| Crystal | Space group | Method | Bulk modulus [GPa] | lab value |
|---|---|---|---|---|
| double perovskite NiMnIn2O6 | - | r2SCAN+U | 194 | - |
| Y3Pd2 intermetallic | No. 148 | DFT (r2SCAN) | 71 | - |
| ZnMn2Se4 | Fd-3m | DFT (r2SCAN) | 68 | - |
| SrRh2SiGe | No. 129 | PET-MAD-S 1.6 (machine-learned potential) | 112 | - |
| tungsten iridium carbide W4IrC3 | No. 187 | DFT (r2SCAN) | 380 | - |
| Y5Rh4Sn intermetallic | No. 123 | DFT (r2SCAN) | 97 | - |
| thiospinel ZnCr2S4 | - | DFT (r2SCAN) | 96 | bulk modulus = 96 GPa (300 K, synchrotron powder XRD in a diamond anvil cell with helium) |
| Ti5Cu8Ga3 intermetallic | No. 221 | DFT (r2SCAN) | 146 | - |
| Fe2InPb intermetallic | No. 44 | DFT-PBEsol | 99 | - |
| La4SiBiSe2 | No. 10 | r2SCAN+rVV10 | 63 | - |
| CaLa2Ru intermetallic | No. 11 | DFT (r2SCAN) | 26 | - |
| lanthanum palladium silver silicide LaPdAgSi2 | No. 119 | DFT (r2SCAN) | 114 | - |
| LiAsTe2 | No. 148 | DFT (r2SCAN) | 15 | - |
| CaNiAu | Imma | DFT (r2SCAN) | 99 | - |
| Cs2Rb3Ti8O18 | Pm | DFT (r2SCAN) | 79 | - |
| lithium aluminum hafnium oxide Li3AlHfO5 | No. 8 | DFT (r2SCAN) | 136 | - |
| Y3Ni3Al intermetallic | No. 63 | DFT (r2SCAN) | 90 | - |
| K2ThSnSeS3 | No. 6 | DFT-PBEsol | 38 | - |
| ordered Sr4BeGe0.5Si2.5B2O14 | No. 81 | DFT (r2SCAN) | 125 | - |
| Cd4SbPBr2 | No. 7 | r2SCAN+rVV10 | 29 | - |
| Y2ScCu6 intermetallic | No. 191 | DFT (r2SCAN) | 90 | - |
| potassium strontium antimonide KSrSb | No. 194 | DFT-PBEsol | 27 | - |
| Y5Ge2O12 | C2/m | DFT (r2SCAN) | 168 | - |
| CsSCN | No. 62 | PET-MAD, Reuss's bound at 300 K, on a structure that the potential relaxed and DFT didn't | 9 | bulk modulus = 13.2 GPa (adiabatic) |